Compound	Space group	lab value	Method	Result
triclinic Cs4PdGe2O7	P-1, No. 2	-	r2SCAN shifted to the HSE06 gap	long-wavelength limit of the optical refractive index n∞ 1.71; clamped-ion dielectric permittivity ε(∞) 2.92; refractive index at a wavelength of 589 nm 1.73; Δn(λ → ∞) 0.097; refractive-index anisotropy at 589 nm 0.110; Abbe number 38
orthorhombic BaPb3Te4	Cmmm, No. 65	-	r2SCAN+rVV10 shifted to the HSE06 gap	long-wavelength limit of the optical refractive index n∞ 3.75; clamped-ion dielectric permittivity ε(∞) 14.0; refractive index at a wavelength of 589 nm 5.92; Δn(λ → ∞) 0.056; refractive-index anisotropy at 589 nm 0.195; absorption threshold for vertical transitions at α = 1 μm⁻¹ 1.66 eV
KBrO3	R3m	refractive index = 1.678 (powder, at 589 nm, in the basal plane, grain immersion)	r2SCAN shifted to the HSE06 gap	long-wavelength limit of the optical refractive index n∞ 1.74; clamped-ion dielectric permittivity ε(∞) 3.03; refractive index at a wavelength of 589 nm 1.77; Δn(λ → ∞) 0.214; refractive-index anisotropy at 589 nm 0.231; Abbe number 34
monoclinic gadolinium aluminum borate	C2, No. 5	-	r2SCAN shifted to the HSE06 gap	long-wavelength limit of the optical refractive index n∞ 1.68; clamped-ion dielectric permittivity ε(∞) 2.84; refractive index at a wavelength of 589 nm 1.69; Δn(λ → ∞) 0.067; refractive-index anisotropy at 589 nm 0.069; Abbe number 95